{"formula": "Sr2CrWO6", "sg": "I4/mmm", "xc": "DFT-r2SCAN", "mean atomic volume [A^3/atom]": 12.0}
{"formula": "PbMoO4", "sg": "Pmn21, No. 31", "xc": "DFT-r2SCAN", "mean atomic volume [A^3/atom]": 16.5, "experimental value": "PbMoO4 (I41/a): volume 14.90 Å³/atom (diffraction)"}
{"formula": "Hf2TiNbN4", "sg": "I-4m2, No. 119", "xc": "PET-MAD-S 1.6 (machine-learned potential)", "mean atomic volume [A^3/atom]": 11.0}
{"formula": "B2 CaCd", "xc": "DFT-PBEsol", "mean atomic volume [A^3/atom]": 26.8}
{"formula": "CoHfF6", "sg": "R-3", "xc": "r2SCAN+U", "mean atomic volume [A^3/atom]": 14.8}
{"formula": "NiVO(PO4)", "sg": "C2/m, No. 12", "xc": "r2SCAN+U", "mean atomic volume [A^3/atom]": 10.9}
{"formula": "Ba2Ti2O5", "sg": "P4/mmm, No. 123", "xc": "DFT-r2SCAN", "mean atomic volume [A^3/atom]": 14.4}
{"formula": "Tm4Ni2InGe4", "sg": "C2/m, No. 12", "xc": "DFT-r2SCAN", "mean atomic volume [A^3/atom]": 18.9, "experimental value": "volume 19.06 Å³/atom (293 K, diffraction)"}
{"formula": "LiMg2F5", "sg": "P21/m, No. 11", "xc": "DFT-r2SCAN", "mean atomic volume [A^3/atom]": 11.2}
{"formula": "hexagonal La2O3", "xc": "DFT (LDA)", "mean atomic volume [A^3/atom]": 15.5, "experimental value": "La2O3 (Ia-3): volume 18.62 Å³/atom (diffraction)"}
{"formula": "Zr2TiPtSi4", "sg": "Pm, No. 6", "xc": "DFT-r2SCAN", "mean atomic volume [A^3/atom]": 16.9}
{"formula": "LiLaC4", "sg": "P4/mmm", "xc": "DFT-r2SCAN", "mean atomic volume [A^3/atom]": 17.1}